Simulation summary

1. beta-Ga2O3 in C2/m: PBEsol, at 300 K with vibrations mean atomic volume at room temperature from the PBEsol functional with lattice vibrations 10.66 Å3/atom [lab value: volume = 10.44 Å³/atom (273 K, diffraction)]